formula & symmetry & case & theory & remark & result & experimental value \\
\hline
C$_8$H$_8$Br$_2$O & P2$_1$, #4 & - & r²SCAN+rVV10 & - & occupation n_2p per C atom 2.7; carbon 2p band centre (filled states only, valence band top at zero) -4.87 eV; occupation n_1s per H atom 0.6; hydrogen 1s band centre (filled states only, valence band top at zero) -5.15 eV; occupation n_2p per O atom 4.6; oxygen 2p band centre (filled states only, valence band top at zero) -5.48 eV & - \\
zuktamrurite (iron diphosphide) & - & - & r2SCAN & - & mean atoms-in-molecules (AIM) charge on Fe 0.36 e; mean atoms-in-molecules (AIM) charge on P -0.18 e & - \\
Mg6Pd2Ga & Immm & - & r2SCAN & - & ħω_p (intraband, unscreened) 4.56 eV; minimum unscreened ħω_p over polarizations 4.25 eV; lowest plasmon frequency 10.60 eV; plasmonic quality factor −ε$_1$/ε$_2$ at 633 nm 1.4; α$_s$ (opaque sample) 21 %; fraction of daylight transmitted by a 10-nm-thick film 27 % & - \\
La$_2$W$_2$O$_9$ & P2$_1$/c, #14 & - & r2SCAN & - & volume 13.3 Å^3/atom & La2W2O9 (P-1): volume 13.37 Å³/atom (293 K, diffraction) \\
magnesium sulphide (MgS) & R3m, #160 & substitutional N impurity at the S site, site 3a at 0 0 0.08, in the growth that favours it most & r²SCAN with HSE06 band edges & - & formation energy with the Fermi level at midgap 1.54 eV & - \\
Ta$_{0.93}$Lu$_{0.07}$O$_{2.43}$ glass & - & - & r²SCAN+rVV10 & a learned potential made the glass; this method failed its lab check; its conductivities tend to be low & Allen-Feldman thermal conductivity at 600 K 0.792 W/(m K) & - \\
BaScPd$_2$Ga$_2$ & P$\bar{3}$m1, #164 & - & r2SCAN & - & D(E$_F$) 0.70 per eV per atom & - \\
CaLaRh2 & P4/mmm & - & r2SCAN & - & volume 21.4 Å^3/atom & - \\
K$_2$HfTe$_3$O$_{12}$ & R$\bar{3}$m, #166 & - & r²SCAN shifted to the HSE06 gap & - & real part of the refractive index at 589 nm with the electric field perpendicular to c 1.82; index of refraction along c at a wavelength of 589 nm 1.86 & - \\
ScInSeS & R3m, #160 & - & r2SCAN & - & occupation n_3p per S atom 4.8; sulfur 3p band centre (filled states only, valence band top at zero) -3.15 eV & - \\
tungstic oxide (WO$_3$) & P2$_1$/c, #14 & Ni interstitial & r²SCAN with HSE06 band edges & - & number of unpaired electrons in the +4 charge state 0.00; number of unpaired electrons in the +3 charge state 1; number of unpaired electrons in the +2 charge state 2; number of unpaired electrons in the +1 charge state 1; number of unpaired electrons in the 0 charge state 2 & - \\
Lu2ZrO5 & C2/c & neutral Lu vacancy & r2SCAN & - & M$_{tot}$(with vacancy) − M$_{tot}$(pristine) 1 Bohr magnetons & - \\
GaTi$_8$N$_4$ & I4/m, #87 & - & r2SCAN & - & ρλ figure of merit along the worst transport axis 33.3 ×10⁻¹⁶ Ω m² & - \\
chalcopyrite CuBSe$_2$ & - & Se-on-B antisite & r²SCAN with HSE06 band edges & - & (2-/3-) level relative to the valence band maximum 2.12 eV; (2-/3-) level's depth below the conduction band minimum 0.28 eV & - \\
wurtzite-kesterite Ag$_2$ZnSiS$_4$ & - & substitutional Hg impurity at the Zn site, 1 in 4 & PBEsol+D3(BJ) & - & calculated largest energy gap near the Fermi level 1.617 eV; calculated energy gap between occupied and unoccupied states 1.617 eV & undoped Ag2ZnSiS4 (Pc): optical gap 3.28 eV (at an unstated temperature, by diffuse reflectance spectroscopy) \\
IrSbP & P21/c & - & r²SCAN shifted to the HSE06 gap & - & static refractive index n(0) 4.01; clamped-ion dielectric permittivity ε(∞) 16.1; index of refraction at 589 nm 5.09; long-wavelength Δn 0.184; birefringence Δn at 589 nm 0.722; E$_{onset}$ (direct absorption, α = 1/μm) 1.62 eV & - \\
NbMn$_2$Ni$_9$ & P4/mmm, #123 & - & r2SCAN & - & D(E$_F$) 0.52 per eV per atom & - \\
Sr2TaN3 & Cmc21 & - & r2SCAN & - & V$_{zz}$ at the Sr nucleus 1.57 ×10²¹ V/m²; strontium electric field gradient (EFG) asymmetry parameter 0.73; modulus of the strontium nuclear quadrupole coupling e²Qq/h 11.6 MHz; Sr NQR frequency ν$_{NQR}$ (highest line) 1.84 MHz; V$_{zz}$ at the Ta nucleus 19.3 ×10²¹ V/m²; tantalum electric field gradient (EFG) asymmetry parameter 0.46 & - \\
TaW$_7$ & Im$\bar{3}$m, #229 & isolated Cu solute atom & r2SCAN & it replaces W; with a chemical potential of 0.0 eV for the replaced atom & ΔH$_{sol}$ (elemental solute reference) 1.88 eV & - \\
HfPtS$_4$ & P1, #1 & at 6 GPa & r²SCAN+rVV10 & - & hole effective mass (harmonic mean over directions) 0.613 m_0 & - \\
Sr6Zn5In & Cmmm & - & r2SCAN & - & hyperbolic window width 0.00 eV; average interband contribution to Im(ε) in the 800–2500 nm range 28 & - \\
SrGeTeO$_6$ & P312, #149 & - & GW (G₀W₀@r²SCAN) & - & calculated electronic band gap 6.11 eV & - \\
BaMg$_3$Ga$_2$ & C2/m, #12 & (100)-oriented surface, 7.7 Å film & HSE03 & doubtful: it includes the strain energy of another functional's geometry & surface energy γ 0.67 J m⁻² & - \\
Rb2Pu2O7 & Imma & - & r²SCAN+U & - & E$_{hull}$ 40 meV per atom; mass density 6.76 g/cm³ & - \\